Q: What does r2SCAN meta-GGA give for Ge$_3$O$_{14}$Sc$_4$Si (space group #166)?
A: The cell volume per atom is 9.9 Å^3/atom.

Task: estimate the r2SCAN+U+rVV10 result for NiO$_6$S$_2$ (space group #146).
Answer: electric field gradient (EFG) V$_{zz}$ at nickel nuclei 1.35 ×10²¹ V/m², EFG asymmetry parameter η at the Ni site 0.02, unsigned quadrupole coupling constant (QCC) of Ni 5.28 MHz and highest Ni NQR frequency 2.64 MHz

Q: What does HSE06 hybrid DFT give for p-type carriers in DyNaS$_2$ (space group #166)?
A: The Seebeck coefficient α for a doping density of 1e+18/cm³ at room temperature is 587 μV/K, the Seebeck coefficient α for a doping density of 1e+19/cm³ at room temperature is 390 μV/K, the Seebeck coefficient α for a doping density of 1e+20/cm³ at room temperature is 211 μV/K and the Seebeck coefficient α for a doping density of 1e+21/cm³ at room temperature is 92 μV/K.

Q: What does HSE06 hybrid DFT give for BrCl$_3$Fr$_6$H$_2$ (space group #8)?
A: The computed band gap is 3.55 eV.

Q: What does r2SCAN meta-GGA give for NbO$_6$RbTe (space group #74)?
A: The hole effective mass along the b axis is 1.1 mₑ, the hole mass parallel to the c-axis is 5.4 mₑ and the a-axis hole effective mass is 9.1 mₑ.

Task: estimate the r2SCAN with spin–orbit coupling result for p-type carriers in CaSe$_3$Sn$_2$ (space group #71) (remark: The undoped crystal's own electrons and holes change the coefficient by 10 μV/K or more up to 10¹⁹ per cm³ at 900 K, and the second set's often at heavier doping and lower temperature too. Those values hang on the gap, and on giving electrons and holes the same relaxation time. r2SCAN usually makes a gap too narrow. HSE06 gives these bands a gap of 0.72 eV).
Answer: maximum power factor divided by relaxation time at room temperature 20 ×10¹⁰ W/(m K² s), maximum power factor divided by relaxation time at 600 K 45 ×10¹⁰ W/(m K² s) and maximum power factor divided by relaxation time at 900 K 69 ×10¹⁰ W/(m K² s)

Q: What does r2SCAN meta-GGA give for monoclinic Cr$_3$S$_4$?
A: The net magnetic moment μ is 0.00 μB per atom.

Task: estimate the r2SCAN+rVV10 shifted to the HSE06 gap result for BiCa$_3$Te (space group #64).
Answer: n$_a$(589 nm) 3.04, refractive index at 589 nm for light polarized along b 3.42 and refractive index for 589 nm light polarised parallel to the c-axis 3.56

Q: What does r2SCAN meta-GGA give for AgF$_5$Ir (space group #15)?
A: The mean force-constant self-term for Ag is 53 N/m, the mean force-constant self-term for Ir is 765 N/m and the mean force-constant self-term for F is 153 N/m.

Task: estimate the HSE06 hybrid DFT result for As$_4$Sn$_3$ (space group #215).
Answer: computed band gap 1.09 eV

Task: estimate the r2SCAN+rVV10 result for AgNbRb$_2$S$_4$ (space group #70).
Answer: a-axis hole effective mass 0.90 mₑ, hole effective mass along the b axis 2.5 mₑ and hole mass parallel to the c-axis 6.1 mₑ

Q: What does r2SCAN meta-GGA give for As$_2$Sn$_2$Sr (space group #12)?
A: The computed band gap is 0.00 eV.

Task: estimate the r2SCAN meta-GGA result for Ge$_2$PdTi$_2$ (space group #12).
Answer: average interband contribution to Im(ε) in the 800–2500 nm range 36

Q: What does r2SCAN+D3(BJ)-ATM give for Hg3CdSe4 (space group R3m) (on the lattice of Hg3ZnSe4)?
A: The computed band gap is 0.00 eV.

Task: estimate the r2SCAN meta-GGA result for LaO$_9$P$_3$ (space group #9).
Answer: phonon cutoff frequency 1311 cm-1 and highest zone-center longitudinal optical phonon frequency 1311 cm-1

Q: What does r2SCAN meta-GGA give for SmNiGe2 (space group Cmcm)?
A: The ε$_2$^inter(0.5 eV) is 47, the ε$_2$^inter(0.75 eV) is 28, the ε$_2$^inter(1 eV) is 20, the ε$_2$^inter(1.25 eV) is 20, the ε$_2$^inter(1.5 eV) is 19 and the ε$_2$^inter(2 eV) is 16.

Q: What does r2SCAN with HSE06 band edges give for a native P interstitial in P$_{10}$Si$_7$Sr (space group #1) (remark: further charges may be stable)?
A: The emission bandwidth at room temperature for electron capture by a center of charge +2 is 0.35 eV.

Q: What does r2SCAN meta-GGA give for Ba$_3$Ge$_4$Pd$_2$ (space group #12)?
A: The per-atom electron population of the occupied Ba(5p) states is 6.0, the mean energy of the filled barium 5p states measured from the Fermi level is -13.66 eV, the per-atom electron population of the occupied Pd(4d) states is 9.4, the mean energy of the filled palladium 4d states measured from the Fermi level is -3.08 eV, the per-atom electron population of the occupied Ge(4s) states is 1.6 and the mean energy of the filled germanium 4s states measured from the Fermi level is -8.33 eV.

Task: estimate the MACE-MPA-0 (machine-learned potential) result for AuCu3In2 (space group Amm2).
Answer: lowest zone-center optical phonon frequency (negative if imaginary) 45.21 cm-1

Task: estimate the r2SCAN+rVV10 result for BiSb3Te6 (space group R-3m).
Answer: cell volume per atom 33.4 Å^3/atom

Task: estimate the r2SCAN meta-GGA result for PdSbTe (space group #198).
Answer: unsigned quadrupole coupling constant (QCC) of Sb 280 MHz, highest Sb NQR frequency 83.9 MHz, electric field gradient (EFG) V$_{zz}$ at tellurium nuclei 7.64 ×10²¹ V/m² and EFG asymmetry parameter η at the Te site 0.00

Q: What does r2SCAN+rVV10 give for a film of CsCl-type PrHg(111) on orthorhombic W$_2$C(010)?
A: The work of separation (WoS) is 3.61 J/m^2, the minimum interfacial distance is 2.54 Å and the work function difference (PrHg minus W$_2$C) is -1.84 eV.

Task: estimate the r2SCAN meta-GGA result for Ca$_2$In$_3$Ir$_2$ (space group #12).
Answer: computed energy gap including spin-orbit interaction 0.00 eV

Task: estimate the r2SCAN meta-GGA result for Cu$_3$Pt$_2$Zn$_3$ (space group #47).
Answer: C$_{11}$ 222 GPa, C$_{12}$ 143 GPa, C$_{13}$ 150 GPa, C$_{22}$ 218 GPa, C$_{23}$ 149 GPa and C$_{33}$ 222 GPa

Q: What does r2SCAN meta-GGA give for pyrite-type SiP2 (space group Pa-3)?
A: The average QTAIM atomic volume of Si is 8.1 Å^3 and the average QTAIM atomic volume of P is 19.4 Å^3.

Task: estimate the r2SCAN+rVV10 result for AgRb$_2$S$_6$U$_2$ (space group #12).
Answer: computed band gap 0.14 eV

Q: What does r2SCAN with HSE06 band edges give for a vanadium antisite on the Zn site in O$_9$V$_2$Zn$_4$ (space group #4) (Wyck. 2a, frac. coords. 0.28 0.7 0.39)?
A: The (+3/+2) defect level above the top of the valence band is 1.89 eV, the (+3/+2) defect level below the bottom of the conduction band is 2.10 eV, the (+2/+1) defect level above the top of the valence band is 2.30 eV, the (+2/+1) defect level below the bottom of the conduction band is 1.69 eV, the (+1/0) defect level above the top of the valence band is 3.08 eV and the (+1/0) defect level below the bottom of the conduction band is 0.91 eV.

Task: estimate the r2SCAN+rVV10 result for a (01$\bar{1}$8)-oriented ordered Cd$_{0.5}$Zn$_{0.5}$Te surface (space group #160) (Te termination above CdZnTe, from the bulk band edges).
Answer: surface EA 4.19 eV

Q: What does r2SCAN meta-GGA give for a-AlSmO$_3$ in contact with InGaAs$_2$ (remark: a learned potential made the glass; this method failed its lab check)?
A: The insulator density is 5.323 g/cc and the high-frequency dielectric constant of the insulator is 3.332.

Q: What does HSE06 hybrid DFT give for BaS$_2$ (space group #140) (biaxially strained by +0.5% in the (001) plane)?
A: The computed band gap is 2.31 eV.
Experimentally, BaS2 (C2/c) has an optical gap of 2.7 eV (give or take 0.1, taken as an indirect gap, at room temperature, from a Tauc plot of transmittance, on a polycrystalline film).

Task: estimate the r2SCAN+rVV10 result for NbSn2Te6 (space group C2/m) (remark: doubtful: it includes the strain energy of another functional's geometry).
Answer: enthalpy of formation -0.21 eV per atom

Q: What does r2SCAN meta-GGA give for AgSi$_4$Sr$_2$Zn$_3$ (space group #115)?
A: The N(E$_F$) is 0.32 per eV per atom.